Calculated properties

Mg2PdSi2 [P4/mbm]
functional: r²SCAN
remark: metallic, and in good metals electrons carry most of the heat
B/G: 3.57
longitudinal wave velocity: 5.66 km/s
shear sound velocity: 2.56 km/s
average sound velocity: 2.88 km/s
Debye temperature TD: 336 K
minimum phonon thermal conductivity: 0.92 W/(m K)

TiCu7Al5 [Imm2]
functional: r²SCAN
remark: metallic, and in good metals electrons carry most of the heat
B/G: 1.73
longitudinal wave velocity: 6.40 km/s
shear sound velocity: 3.66 km/s
average sound velocity: 4.07 km/s
Debye temperature TD: 512 K
minimum phonon thermal conductivity: 1.4 W/(m K)

Nb2WAu [Cmmm]
functional: r²SCAN
remark: metallic, and in good metals electrons carry most of the heat
B/G: 3.66
longitudinal wave velocity: 4.59 km/s
shear sound velocity: 2.05 km/s
average sound velocity: 2.32 km/s
Debye temperature TD: 268 K
minimum phonon thermal conductivity: 0.73 W/(m K)

Ni9ZnSb2 [P4/mmm]
functional: r²SCAN
remark: metallic, and in good metals electrons carry most of the heat
B/G: 2.21
longitudinal wave velocity: 5.59 km/s
shear sound velocity: 2.97 km/s
average sound velocity: 3.32 km/s
Debye temperature TD: 432 K
minimum phonon thermal conductivity: 1.2 W/(m K)

Ta4Mo3Rh [Pmmm]
functional: r²SCAN
remark: metallic, and in good metals electrons carry most of the heat
B/G: 2.53
longitudinal wave velocity: 5.16 km/s
shear sound velocity: 2.62 km/s
average sound velocity: 2.94 km/s
Debye temperature TD: 344 K
minimum phonon thermal conductivity: 0.90 W/(m K)

Sc2HfNbN4 [P2/m]
functional: r²SCAN
remark: metallic, and in good metals electrons carry most of the heat
B/G: 1.45
longitudinal wave velocity: 7.95 km/s
shear sound velocity: 4.76 km/s
average sound velocity: 5.27 km/s
Debye temperature TD: 701 K
minimum phonon thermal conductivity: 1.9 W/(m K)

Y3Mg3CuGe2 [P-62m]
functional: r²SCAN
remark: metallic, and in good metals electrons carry most of the heat
B/G: 1.34
longitudinal wave velocity: 5.52 km/s
shear sound velocity: 3.37 km/s
average sound velocity: 3.73 km/s
Debye temperature TD: 399 K
minimum phonon thermal conductivity: 0.88 W/(m K)

Ca3Ni8In4 [P6_3mc]
functional: r²SCAN
remark: metallic, and in good metals electrons carry most of the heat
B/G: 2.41
longitudinal wave velocity: 4.57 km/s
shear sound velocity: 2.36 km/s
average sound velocity: 2.65 km/s
Debye temperature TD: 306 K
minimum phonon thermal conductivity: 0.78 W/(m K)

C28H28CdCl2N8 [P-1]
functional: r2SCAN+rVV10
B/G: 3.56
longitudinal wave velocity: 3.63 km/s
shear sound velocity: 1.64 km/s
average sound velocity: 1.85 km/s
Debye temperature TD: 256 K
minimum phonon thermal conductivity: 0.83 W/(m K)

LaYPdAg [Amm2]
functional: r²SCAN
remark: metallic, and in good metals electrons carry most of the heat
B/G: 3.41
longitudinal wave velocity: 3.62 km/s
shear sound velocity: 1.66 km/s
average sound velocity: 1.87 km/s
Debye temperature TD: 190 K
minimum phonon thermal conductivity: 0.45 W/(m K)

Cs2Pt(IO3)6 [R-3]
functional: r²SCAN
B/G: 1.44
longitudinal wave velocity: 3.07 km/s
shear sound velocity: 1.84 km/s
average sound velocity: 2.04 km/s
Debye temperature TD: 235 K
minimum phonon thermal conductivity: 0.57 W/(m K)

stishovite (SiO2) [P42/mnm]
functional: r²SCAN
B/G: 1.37
longitudinal wave velocity: 12.0 km/s
shear sound velocity: 7.28 km/s
average sound velocity: 8.04 km/s
Debye temperature TD: 1208 K
minimum phonon thermal conductivity: 3.8 W/(m K)
expt.: longitudinal speed of sound 11.92 km/s (stishovite, 300 K), transverse speed of sound 7.16 km/s (stishovite, 300 K), mean speed of sound 7.864 km/s (measured elastic constants), Debye temperature 1183 K (single crystal, from elastic constants, mean sound speed from measured single-crystal elastic constants)

La2RuIr3Ge4 [P-4m2]
functional: r²SCAN
remark: metallic, and in good metals electrons carry most of the heat
B/G: 3.12
longitudinal wave velocity: 4.51 km/s
shear sound velocity: 2.14 km/s
average sound velocity: 2.41 km/s
Debye temperature TD: 270 K
minimum phonon thermal conductivity: 0.69 W/(m K)

V2WRu [P4/mmm]
functional: r²SCAN
remark: metallic, and in good metals electrons carry most of the heat
B/G: 2.34
longitudinal wave velocity: 6.03 km/s
shear sound velocity: 3.15 km/s
average sound velocity: 3.52 km/s
Debye temperature TD: 436 K
minimum phonon thermal conductivity: 1.2 W/(m K)

Sc2Ni4ZnGe3 [P-4m2]
functional: r²SCAN
remark: metallic, and in good metals electrons carry most of the heat
B/G: 3.24
longitudinal wave velocity: 5.34 km/s
shear sound velocity: 2.50 km/s
average sound velocity: 2.81 km/s
Debye temperature TD: 342 K
minimum phonon thermal conductivity: 0.96 W/(m K)

SrFe(PO4)2 [P-1]
functional: r2SCAN+U
B/G: 1.85
longitudinal wave velocity: 4.95 km/s
shear sound velocity: 2.77 km/s
average sound velocity: 3.09 km/s
Debye temperature TD: 390 K
minimum phonon thermal conductivity: 1.1 W/(m K)